r²SCAN+rVV10 and r²SCAN gives monoclinic Ba2 Hf3 S8 (#12) a frequency of the most intense IR-active phonon of 159 cm-1, a highest infrared intensity among the vibrational modes of 2014 km/mol, a ΣI_IR of 7014 km/mol and a frequency of the highest polar LO mode of 357 cm-1. HSE06 predicts that a randomly mixed alloy of AlSbP (89.1% P) (#216) has a calculated energy gap of 2.01 eV. r2SCAN predicts that monoclinic Na2 Np1 Pb1 S4 (#10) has a calculated smallest direct gap of 1.00 eV and a calculated Eg (with SOC) of 0.82 eV. r²SCAN+rVV10 gives rhombohedral Bi2 Ca1 Se4 (#166) a constant-volume specific heat capacity at 298 K of 0.219 J/(g K). rVV10 predicts that rhombohedral Bi2Te3 (R-3m) has a lowest optical phonon frequency at Γ (imaginary shown as negative) of 38.01 cm-1, a directionally averaged lattice thermal conductivity κL at 300 K of 1.452 W/m-K, a phonon thermal conductivity perpendicular to the c-axis at 300 K of 1.769 W/m-K and an isotopically pure lattice thermal conductivity κ_pure at 300 K, averaged over x, y and z of 1.461 W/m-K. Experimentally, Bi2Te3 (R-3m) has a thermal conductivity of 1.7 W/(m K) (300 K) and a thermal conductivity of 1.5 W/(m K) (rhombohedral, in the basal plane, approximate value). r2SCAN predicts that Ni_{Pd} (4-fold site) in orthorhombic Ba1 P2 Pd2 (#67) (substituted fraction x = 1/12) has a density of states within about 0.4 eV of the Fermi energy of 0.516 states/eV per atom. r2SCAN predicts that monoclinic La2 Pd1 Sn3 (#8) has a minimum palladium–tin bond distance d_min of 2.67 Å and a minimum lanthanum–tin bond distance d_min of 3.27 Å. r²SCAN+SOC gives monoclinic Ag1 O3 Te1 (#11) an intrinsic thermopower at 900 K with a scattering rate proportional to the density of states of -981 μV/K. r²SCAN+rVV10 predicts that CdInGaTe2Se2 (C2) has a cell volume per atom of 30.7 A^3/atom. r2SCAN gives monoclinic In2 La8 Zn1 (#12) a per-atom electron population of the occupied La(5d) states of 2.3, a La 5d-band center vs. EF (occupied states) of -1.16 eV, a per-atom electron population of the occupied La(4f) states of 0.1, a La 4f-band center vs. EF (occupied states) of -0.77 eV, a per-atom electron population of the occupied Zn(3d) states of 9.9 and a Zn 3d-band center vs. EF (occupied states) of -7.22 eV. HSE06 predicts that monoclinic C5H4N4O (#14) has a calculated energy gap of 4.21 eV. HSE06 gives p-type transport in tetragonal Bi2 Dy1 I1 O4 (#123) a Seebeck coefficient at 300 K and a carrier concentration of 1e+18 cm⁻³ of 600 μV/K, a Seebeck coefficient at 300 K and a carrier concentration of 1e+19 cm⁻³ of 401 μV/K, a Seebeck coefficient at 300 K and a carrier concentration of 1e+20 cm⁻³ of 204 μV/K and a Seebeck coefficient at 300 K and a carrier concentration of 1e+21 cm⁻³ of 51 μV/K.